Calculated properties

We ran PBEsol+DMFT at 600 K with a fixed double counting, paramagnetic on MoSi2-type FeAl2 (I4/mmm) (double counting: fixed, bands: pbesol, kelvin: 600) and found that its energy gap from paramagnetic DMFT is 0.0 eV, its long-time local moment from DMFT is 0.11 μB and its maximum root-mean-square z component of the instantaneous local moment in DMFT is 1.61 μB. We ran r²SCAN+DMFT at 600 K with U = 7.1 eV and a fixed double counting, paramagnetic on CoFe4B3 (#140) (u: 7.1, double counting: fixed, bands: r2scan, kelvin: 600) and found that its energy gap from paramagnetic DMFT is 0.0 eV, its max. long-lived local moment m_z (DMFT, PM phase) is 0.80 μB and its maximum root-mean-square z component of the instantaneous local moment in DMFT is 1.91 μB. When Co2YSi (#62) (double counting: fixed, bands: r2scan, kelvin: 600) is calculated with r²SCAN+DMFT at 600 K with a fixed double counting, paramagnetic, the energy gap from paramagnetic DMFT is 0.0 eV, the correlation-induced mass enhancement calculated with DMFT is 1.46, the coefficient of the T-linear electronic heat capacity per formula unit in DMFT is 16.4 mJ/(mol K²), the max. long-lived local moment m_z (DMFT, PM phase) is 0.28 μB and the maximum root-mean-square z component of the instantaneous local moment in DMFT is 1.38 μB. When VCaO2 (#166) (u: 9.0, double counting: following, bands: r2scan, kelvin: 600) is calculated with r²SCAN+DMFT at 600 K with U = 9 eV, paramagnetic, the energy gap from paramagnetic DMFT is 4.5 eV, the max. long-lived local moment m_z (DMFT, PM phase) is 2.93 μB and the maximum root-mean-square z component of the instantaneous local moment in DMFT is 2.99 μB. When cubic perovskite TcSrO3 (u: 3.0, double counting: following, bands: pbesol, kelvin: 600) is calculated with PBEsol+DMFT at 600 K with U = 3 eV, paramagnetic, the energy gap from paramagnetic DMFT is 0.4 eV, the max. long-lived local moment m_z (DMFT, PM phase) is 2.29 μB and the maximum root-mean-square z component of the instantaneous local moment in DMFT is 2.61 μB. We ran PBEsol+DMFT at 600 K with a fixed double counting, paramagnetic on D019 PtCo3 (#194) (double counting: fixed, bands: pbesol, kelvin: 600) and found that its energy gap from paramagnetic DMFT is 0.0 eV, its correlation-induced mass enhancement calculated with DMFT is 2.30, its coefficient of the T-linear electronic heat capacity per formula unit in DMFT is 75.3 mJ/(mol K²), its max. long-lived local moment m_z (DMFT, PM phase) is 1.00 μB and its maximum root-mean-square z component of the instantaneous local moment in DMFT is 1.69 μB. We ran r²SCAN+DMFT at 600 K with a fixed double counting, paramagnetic on Mn5SiB2 (#140) and found that its energy gap from paramagnetic DMFT is 0.0 eV, its maximum root-mean-square z component of the instantaneous local moment in DMFT is 2.23 μB and its max. long-lived local moment m_z (DMFT, PM phase) is 1.28 μB. In experiments on it, the band gap is 0 eV (metallic, no gap). We ran PBEsol+DMFT at 600 K, paramagnetic on Ru2NaO4 (#62) (double counting: following, bands: pbesol, kelvin: 600) and found that its energy gap from paramagnetic DMFT is 0.0 eV, its correlation-induced mass enhancement calculated with DMFT is 1.74, its coefficient of the T-linear electronic heat capacity per formula unit in DMFT is 25.0 mJ/(mol K²), its max. long-lived local moment m_z (DMFT, PM phase) is 0.73 μB and its maximum root-mean-square z component of the instantaneous local moment in DMFT is 1.65 μB. When SnCo5Mn2 (#38) (double counting: fixed, kelvin: 600) is calculated with r²SCAN+DMFT at 600 K with a fixed double counting, paramagnetic, the energy gap from paramagnetic DMFT is 0.0 eV, the max. long-lived local moment m_z (DMFT, PM phase) is 3.40 μB and the maximum root-mean-square z component of the instantaneous local moment in DMFT is 3.61 μB.